B2 Nb1 O6 Tl1 in Pna21 | HSE06 | calculated Eg^dir 4.88 eV
Ga2AlN3 in Imm2 | HSE06 | calculated Eg^dir 3.75 eV [expt.: Ga2AlN3 (alloy, P63mc): band gap 4.09 eV (film, photoluminescence peak)]
Mg1 O3 Zn2 in Immm | r²SCAN | calculated Eg^dir 3.10 eV [expt.: Mg1 O3 Zn2 (alloy, P63mc): band gap 3.99 eV (film, optical transmission)]
As1 B1 O5 Pb1 in P31 | HSE06 | calculated Eg^dir 5.48 eV | calculated E_gap with SO coupling 4.92 eV | calculated Eg^dir (with SOC) 5.12 eV
Ag1 Cu1 O2 in P2/m | HSE06 | calculated Eg^dir 1.10 eV | calculated E_gap with SO coupling 0.52 eV | calculated Eg^dir (with SOC) 1.09 eV
Hf1 K3 La3 Se8 in R-3m | HSE06 | calculated Eg^dir 2.51 eV | calculated E_gap with SO coupling 2.35 eV | calculated Eg^dir (with SOC) 2.35 eV
Ga1 Hg1 Sb1 Te1 in R3m | HSE06 | calculated Eg^dir 0.23 eV | calculated E_gap with SO coupling 0.00 eV
diamond cubic Si in Fd-3m, at the r2SCAN geometry | DD-RSH-CAM | calculated Eg^dir 3.25 eV [expt.: smallest direct gap 3.35 eV (diamond, 0 K, at zone centre)]
As1 Cs2 Ga1 S1 in C2/m | HSE06+D3 | calculated Eg^dir 2.77 eV | calculated E_gap with SO coupling 2.64 eV | crystal density 4.56 g/cm3 | decomposition energy (negative if stable) 15 meV per atom
O7 P2 Pt1 Sr1 in Imma | HSE06 | calculated Eg^dir 2.26 eV | calculated E_gap with SO coupling 2.28 eV | calculated Eg^dir (with SOC) 2.28 eV
Ba1 Co1 O5 Ta1 in C2/c | r2SCAN+U | calculated Eg^dir 1.49 eV | calculated E_gap with SO coupling 1.41 eV
C6H6Br3N in P21/m | HSE06 | calculated Eg^dir 4.52 eV | calculated E_gap with SO coupling 4.51 eV
BaTiN2 in P4/nmm | HSE06 | calculated Eg^dir 1.97 eV | calculated E_gap with SO coupling 1.71 eV
AgPbSbS3 in P21/c | HSE06 | calculated Eg^dir 1.43 eV | calculated E_gap with SO coupling 1.06 eV | calculated Eg^dir (with SOC) 1.13 eV [expt.: band gap 1.5 eV (freieslebenite)]
Ba3 O5 V1 in I4/mcm | r2SCAN+U | calculated Eg^dir 1.09 eV
Cs3 Sc1 Se6 Y2 in C2/m | HSE06 | calculated Eg^dir 2.97 eV | calculated E_gap with SO coupling 2.32 eV | calculated Eg^dir (with SOC) 2.93 eV
Cs2 Po1 in Fm-3m | HSE06 | calculated Eg^dir 2.61 eV | calculated E_gap with SO coupling 1.59 eV | calculated Eg^dir (with SOC) 2.05 eV
Nd1 O12 P4 Tl1 in P21/c | HSE06 (remark: 4f levels left out) | calculated Eg^dir 6.80 eV
In4 Li3 N4 in R3m | HSE06 | calculated Eg^dir 1.15 eV
Cs1 Pd2 S3 in R-3m | HSE06 | calculated Eg^dir 1.82 eV
Bi1 Cu7 O12 in Im-3 | HSE06 | calculated Eg^dir 1.91 eV | calculated E_gap with SO coupling 1.79 eV
TlCuZrSeS2 in Cmcm | HSE06 | calculated Eg^dir 1.26 eV | calculated E_gap with SO coupling 1.19 eV | calculated Eg^dir (with SOC) 1.24 eV
Ba1 Fe1 Ir1 O6 in P312 | HSE06 | calculated Eg^dir 0.87 eV
Ag1 Ca1 F6 Ga1 in P-31c | HSE06 | calculated Eg^dir 4.62 eV | calculated E_gap with SO coupling 4.53 eV
C34H32N2S2 in P-1 | HSE06 | calculated Eg^dir 2.44 eV | calculated E_gap with SO coupling 2.44 eV
S2 Sb2 Se1 in R-3m | HSE06 | calculated Eg^dir 0.88 eV | calculated E_gap with SO coupling 0.76 eV | calculated Eg^dir (with SOC) 0.76 eV [expt.: S2 Sb2 Se1 (alloy, Pnma): band gap 1.42 eV (film, optical transmission)]
Se2 Si1 in C2/c | HSE06+D3 | calculated Eg^dir 2.18 eV | calculated E_gap with SO coupling 2.19 eV | crystal density 4.03 g/cm3 | decomposition energy (negative if stable) 31 meV per atom [expt.: Se2 Si1 (phase not stated): band gap 2.4 eV, density 3.665 g/cm³]
H8 O8 Sn1 Sr2 in P21/c | HSE06 | calculated Eg^dir 5.85 eV | calculated E_gap with SO coupling 5.74 eV | calculated Eg^dir (with SOC) 5.85 eV
As2 O8 Sr1 Zr1 in P-3m1 | r²SCAN | calculated Eg^dir 4.31 eV
Al1 In1 P2 in I-42d | r2SCANh | calculated Eg^dir 2.45 eV [expt.: Al0.5In0.5P (alloy, F-43m): smallest direct gap 2.61 eV (film, 6e+17 carriers per cm³, p-type cladding layer in laser structure, photoreflectance)]
Ag3 Mg2 O6 Ru1 in C2/m | HSE06 | calculated Eg^dir 1.93 eV
Ag1 Hf1 S4 Sc1 in Imma | r²SCAN | calculated Eg^dir 0.97 eV | calculated E_gap with SO coupling 0.97 eV